DFT results

At the r2SCAN meta-GGA level, hexagonal RbZnBe3F9 [P-6c2, hexagonal] shows a low-frequency dielectric constant of 4.6.
At the r2SCAN meta-GGA level, tetragonal HfTi4C5 [I4/mmm, tetragonal] shows an elastic shear modulus of 191 GPa and an E of 458 GPa.
According to DFT-LDA, half-Heusler NbIrGe has a min. optical phonon freq. at Γ (imag. as negative) of 204.1 cm⁻¹.
At the r2SCAN meta-GGA level, AlB2-type LuB2 shows a volume per atom of 11.1 Å^3/atom. In experiments on it, the volume is 11.26 Å³/atom (diffraction).
According to r²SCAN+SOC, Mo_Pt in orthorhombic PtSi (sublattice concentration 1/16) (remark: doubtful: it includes the strain energy of another functional's geometry) has an energy of substitution of 0.63 eV.
At the r2SCAN meta-GGA level, monoclinic Ba3Rh2Zn4 [C2/m, monoclinic] shows an average Ba Bader charge of 1.19 e, an average Rh Bader charge of -1.18 e and an average Zn Bader charge of -0.30 e.
At the r2SCAN meta-GGA level, tetragonal Sc2MoO6 [P42/mnm, tetragonal] shows an average ħω_LO of 80 meV.
At the r2SCAN meta-GGA level, Ir2NiGe [Fmmm] shows an interband contribution to ε2 at 0.5 eV of 77, an interband contribution to ε2 at 0.75 eV of 67, an interband contribution to ε2 at 1 eV of 53, an interband contribution to ε2 at 1.25 eV of 52, an interband contribution to ε2 at 1.5 eV of 44 and an interband contribution to ε2 at 2 eV of 26.
At the DFT-LDA level, monoclinic TiTeSe2 [Pm, monoclinic] (uniaxial strain ε = +3.6% along [100]) shows a calculated energy band gap of 0.00 eV.
At the r2SCAN meta-GGA level, natrochalcite-type RbCu2H3Se2O10 shows an energy offset ΔE to the next same-spin valence band of 0.45 eV.
According to r²SCAN+rVV10, orthorhombic Sb2Se3 has a calculated smallest valence-to-conduction band separation at the same k-point of 1.14 eV. When it is measured, the smallest direct gap is 1.17 eV (orthorhombic, 298 K).
According to r²SCAN and HSE06, orthorhombic InB4O7 [Pmn21, orthorhombic] has a maximum squared thickness-shear coupling factor of 16.8 %, a largest effective transverse piezoelectric coefficient of a clamped film of 1.78 C m⁻² and a max. energy harvesting FoM of 17.7 GPa.
At the r2SCAN meta-GGA level, tetragonal FeRu2Ir9 [P4/mmm, tetragonal] shows a product of resistivity and electron mean free path along the least favourable axis of 12.7 ×10⁻¹⁶ Ω m².
At the r2SCAN meta-GGA level, tetragonal NbRh2Al3 [P4/mmm, tetragonal] (+2% isotropic strain within the (001) plane) shows a (001) out-of-plane strain of -2.045 %.
At the r2SCAN meta-GGA level, monoclinic In6S7 [P21/m, monoclinic] (T/K = 300) shows a phonon frequency at 50% of cumulative κ_lat (grain size 100 nm) of 46 cm⁻¹ and a phonon frequency at 90% of cumulative κ_lat (grain size 100 nm) of 191 cm⁻¹.
According to r2SCAN meta-GGA, Tl2O3 [Ia-3] has a volume per atom of 14.9 Å^3/atom. In experiments on Tl2O3 (Ia-3), the volume is 14.62 Å³/atom (diffraction).
At the r2SCAN meta-GGA level, C_O in bixbyite In2O3 (remark: C_O(+6) may not be converged; the host may rearrange around C_O(+4)) shows a (6+/4+) transition level above the valence band of 0.39 eV.
According to r2SCAN meta-GGA, tetragonal Ta4FeAs [P4/mcc, tetragonal] has a product of resistivity and electron mean free path along the least favourable axis of 34.3 ×10⁻¹⁶ Ω m² and a transport spin polarization of 5 %.
According to r2SCAN meta-GGA, orthorhombic BaPt5Ge3 [Cmcm, orthorhombic] has a real part of the dielectric function at 633 nm of 0.00 and an imaginary part of the dielectric function at 633 nm of 18.
According to HSE06 hybrid DFT, monoclinic Mg2Hg4Se5S [Cm, monoclinic] (-0.75% isotropic strain within the (100) plane) has a cell length a of 7.463 Å, a unit-cell edge length b of 12.74 Å, a lattice constant c of 6.952 Å, a mass per unit volume of 6.421 g cm⁻³, a ⟨dNN⟩ of 2.558 Å and a d_min(Se–first shell) of 2.570 Å.
At the LDA (VWN)+SOC level, RuPdZn2 [P4/mmm] shows a D(E) averaged from about 0.2 eV below to about 0.2 eV above EF of 0.879 states/eV per atom and an average Fermi velocity of 3.268 10⁵ m/s.
According to r²SCAN with HSE06 band edges, Ho on Zn's site in MgZn2O3 [Imm2] (in the growth that favours it most) has an energy of formation for net charge +1 with the electron chemical potential at the VBM of -1.36 eV and an energy of formation for net charge 0 with the electron chemical potential at the VBM of 1.78 eV.
According to r²SCAN+rVV10, tetragonal Cs4SeS [P4/mmm, tetragonal] has a bulk modulus of 16 GPa.
At the r²SCAN + SOC level, mobile holes (h⁺) in orthorhombic Ag2AuPS4 [Fmm2, orthorhombic] shows a 300 K Seebeck coefficient when doped to 1e+18 carriers per cubic centimeter of 521 μV K⁻¹, a 300 K Seebeck coefficient when doped to 1e+19 carriers per cubic centimeter of 325 μV K⁻¹, a 300 K Seebeck coefficient when doped to 1e+20 carriers per cubic centimeter of 150 μV K⁻¹ and a 300 K Seebeck coefficient when doped to 1e+21 carriers per cubic centimeter of 77 μV K⁻¹.